ordered Mg0.8Hg0.2S0.2Se0.8 (space group R3m, #160) by PET-OMat-S (machine-learned potential) -> frequency of the lowest Γ-point optical mode (negative values denote imaginary frequencies) 23.82 cm⁻¹
ordered Sn0.5Ge1.5C (space group P3m1, #156) by HSE06 -> frequency of the lowest Γ-point optical mode (negative values denote imaginary frequencies) 69.33 cm⁻¹
C14H12F12I2N2 (space group P-1, #2), at 6 gigapascals by rVV10 -> frequency of the lowest Γ-point optical mode (negative values denote imaginary frequencies) 47.56 cm⁻¹
HfRuRhGa (space group F-43m, #216), +4.5% biaxial strain parallel to (001) by r2SCAN -> frequency of the lowest Γ-point optical mode (negative values denote imaginary frequencies) 140.9 cm⁻¹
SrCaNiGa (space group R3m, #160) by PBEsol -> frequency of the lowest Γ-point optical mode (negative values denote imaginary frequencies) 81.96 cm⁻¹, phonon-limited basal-plane resistivity at room temperature 25.04 μΩ cm, phonon resistivity ρph parallel to c at room temperature 31.11 μΩ cm, λe-ph 0.495, conduction-electron mean free path at room temperature 6.136 nm
Li2TlPO4 (space group I-42m) by r2SCAN -> frequency of the lowest Γ-point optical mode (negative values denote imaginary frequencies) 52.99 cm⁻¹
ordered In0.25Ga0.75P0.75As0.25 (space group Amm2, #38), ε_[001] = +0.5%, uniaxial by PBEsol -> frequency of the lowest Γ-point optical mode (negative values denote imaginary frequencies) 56.58 cm⁻¹
In3Al3P2Sb4 (space group P3m1, #156), at 6 gigapascals by GAM -> frequency of the lowest Γ-point optical mode (negative values denote imaginary frequencies) 26.66 cm⁻¹
LaTaO4 (space group Cmc21), -2.4% biaxial strain in the (010) plane by r2SCAN -> frequency of the lowest Γ-point optical mode (negative values denote imaginary frequencies) 63.83 cm⁻¹, mean electronic dielectric constant ε∞ 4.679, isotropically averaged refractive index n(λ → ∞) 2.163; vs observed: unstrained LaTaO4 (monoclinic P21/c): electronic permittivity 4.63 (ceramic, 300 K, infrared reflectivity fit)
Ba2TlTaO6 (space group Fm-3m, #225), +1.6% strain along [001], no Poisson relaxation by HSE06 -> frequency of the lowest Γ-point optical mode (negative values denote imaginary frequencies) -91.53 cm⁻¹
Be4S3O (space group P-43m, #215), fixed Be4Se3O cell by PBEsol -> frequency of the lowest Γ-point optical mode (negative values denote imaginary frequencies) 177.5 cm⁻¹, mean electronic dielectric constant ε∞ 5.038, isotropically averaged refractive index n(λ → ∞) 2.245, linear birefringence (e-ray index minus o-ray index) 0.000
Li4SrBi2 (space group R-3m) by PET-OMAD-S (machine-learned potential) -> frequency of the lowest Γ-point optical mode (negative values denote imaginary frequencies) 47.97 cm⁻¹
Mg3Hg4S5Se2 (space group R3m, #160) by PBEsol -> frequency of the lowest Γ-point optical mode (negative values denote imaginary frequencies) 16.95 cm⁻¹, direction-averaged lattice contribution to the thermal conductivity at room temperature 2.083 W/(m K), 300 K lattice thermal conductivity (LTC) transverse to the c axis 2.636 W/(m K), mean κ_lat of the monoisotopic crystal at room temperature 2.119 W/(m K)
AuIn3Sb2Te2 (space group P-4m2, #115) by optB88-vdW -> frequency of the lowest Γ-point optical mode (negative values denote imaginary frequencies) 17.32 cm⁻¹
VGeO4 (space group I-4, #82), ε_[001] = -1%, uniaxial by PET-OMat-S (machine-learned potential) -> frequency of the lowest Γ-point optical mode (negative values denote imaginary frequencies) 119.1 cm⁻¹
elemental phosphorus (space group R-3m, #166) by HSE06+D3 -> frequency of the lowest Γ-point optical mode (negative values denote imaginary frequencies) 23.87 cm⁻¹
Hf6CNO (space group P312, #149), ε_[1-100] = -1.5%, uniaxial by PET-OMAD-S (machine-learned potential) -> frequency of the lowest Γ-point optical mode (negative values denote imaginary frequencies) 94.73 cm⁻¹
ordered Cd0.5Zn0.5S0.5Se0.5 (space group P-6m2, #187) by PET-MAD-S 1.6 (machine-learned potential) -> frequency of the lowest Γ-point optical mode (negative values denote imaginary frequencies) 16.51 cm⁻¹
ordered Al0.5In0.5O (space group I4mm, #107), ε_[110] = +1%, uniaxial by PBEsol -> frequency of the lowest Γ-point optical mode (negative values denote imaginary frequencies) 196.8 cm⁻¹, mean electronic dielectric constant ε∞ 4.866, isotropically averaged refractive index n(λ → ∞) 2.206
ordered Ge0.75Si0.25 (space group C2/m, #12) by r2SCAN -> frequency of the lowest Γ-point optical mode (negative values denote imaginary frequencies) 70.78 cm⁻¹, direction-averaged lattice contribution to the thermal conductivity at room temperature 49.86 W/(m K), mean κ_lat of the monoisotopic crystal at room temperature 58.34 W/(m K)
TaCo4Al3 (space group I4/mmm, #139) by EAM (force field) -> frequency of the lowest Γ-point optical mode (negative values denote imaginary frequencies) 61.96 cm⁻¹
Cd4S2SeTe (space group P3m1), -3% uniaxial strain along [0001], other dimensions held by r2SCAN -> frequency of the lowest Γ-point optical mode (negative values denote imaginary frequencies) 21.74 cm⁻¹
Ti2N (space group P-3m1) by HSE06 -> frequency of the lowest Γ-point optical mode (negative values denote imaginary frequencies) 206.0 cm⁻¹
SrRuZn (space group P-6m2, #187) by PET-OMat-S (machine-learned potential) -> frequency of the lowest Γ-point optical mode (negative values denote imaginary frequencies) 103.9 cm⁻¹